{"formula": "Ti4ZnN2S", "sg": "#187", "xc": "DFT (r2SCAN)", "electronic density of states at the Fermi level N(E_F) [per eV per atom]": 0.48}
{"formula": "MgSnN2", "sg": "Pna21", "xc": "DFT (r2SCAN)", "mean static relative permittivity ε_s": 9.5, "mean polar phonon frequency [meV]": 83, "mean phonon frequency [meV]": 49}
{"formula": "AlPbCsTe3", "sg": "#63", "xc": "r2SCAN+rVV10", "mean atomic volume [A^3/atom]": 38.3}
{"formula": "Ta2Li8O9", "sg": "#2", "xc": "hybrid DFT (HSE06)", "calculated smallest direct band-gap energy E_g,dir [eV]": 5.60, "bandgap calculated with spin–orbit coupling (SOC) [eV]": 5.57, "calculated lowest direct bandgap including spin-orbit interaction [eV]": 5.57}
{"formula": "Sm3CeN4", "sg": "#65", "xc": "DFT (r2SCAN)", "mean atomic volume [A^3/atom]": 16.1}
{"formula": "Li13Si4", "sg": "#55", "xc": "DFT (r2SCAN)", "second-order elastic constant C11 [GPa]": 78.5, "second-order elastic constant C12 [GPa]": 18.6, "second-order elastic constant C13 [GPa]": 7.3, "second-order elastic constant C22 [GPa]": 67.2, "second-order elastic constant C23 [GPa]": 5.9, "second-order elastic constant C33 [GPa]": 86.9}
{"formula": "AlGa2B3N2P4", "sg": "#8", "case": "(001)-plane biaxial strain: -0.75%", "xc": "PET-OMAD-S (machine-learned potential)", "lowest ω_opt(Γ) (< 0 if imaginary) [cm-1]": 89.38}
{"formula": "cinnabar (HgS)", "case": "(11-20)-plane biaxial strain: +0.8%", "xc": "HSE06+D3(BJ)", "remark": "without LO-TO splitting", "ω_max(Γ) [cm-1]": 351, "measured": "unstrained HgS (cinnabar, P3121): highest zone-centre phonon = 347.6 cm⁻¹ (powder, Raman spectroscopy)"}
{"formula": "Zn2Si2As3P", "sg": "C2", "case": "at 300 K", "xc": "DFT (r2SCAN)", "median MFP of heat-carrying phonons [nm]": 310, "median phonon group velocity (heat-carrying modes) [km/s]": 3.1, "median heat-carrier lifetime [ps]": 94}
{"formula": "IrPtNi3Al5", "sg": "P4mm", "case": "(110) surface, 8.2 Å film", "xc": "DFT-LDA", "E_vac − E_F [eV]": 4.88}
{"formula": "P42/mnm MgF2(101) on P21/c La2Si2O7(001)", "xc": "r2SCAN+rVV10 with HSE06 band edges", "valence band offset E_v(MgF2) − E_v(La2Si2O7) [eV]": -2.38, "conduction band offset E_c(MgF2) − E_c(La2Si2O7) [eV]": 0.31}
{"formula": "Zn2CrN3", "sg": "Cmc21", "xc": "DFT (r2SCAN)", "shortest Cr–N bond length [angstrom]": 1.74, "shortest Zn–N bond length [angstrom]": 2.00}
{"formula": "GeSi3C3Sn", "sg": "#156", "case": "uniaxial strain ε = -1% along [0001]", "xc": "PBEsol+SOC", "mean density of states in a window of roughly ±0.4 eV centred on E_F [states/eV per atom]": 0.122}
{"formula": "ordered CaTe0.2Se0.8", "sg": "#71", "xc": "DFT (PBEsol)", "low-frequency dielectric constant": 12.6}
{"formula": "RhMnO4", "sg": "#65", "xc": "r2SCAN+U", "Mn 3d projected DOS at the Fermi level (states/eV per Mn atom)": 0.11, "Rh 4d projected DOS at the Fermi level (states/eV per Rh atom)": 0.77, "O 2p projected DOS at the Fermi level (states/eV per O atom)": 0.22}
{"formula": "GaLaBaO4", "sg": "#19", "xc": "DFT (r2SCAN)", "root-mean-square displacement of barium atoms along a at 298 K [angstrom]": 0.096, "rms displacement of Ba along the b axis at 298 K [angstrom]": 0.090, "u_rms of Ba along c at 298 K [angstrom]": 0.089, "root-mean-square displacement of lanthanum atoms along a at 298 K [angstrom]": 0.071, "rms displacement of La along the b axis at 298 K [angstrom]": 0.073, "u_rms of La along c at 298 K [angstrom]": 0.071}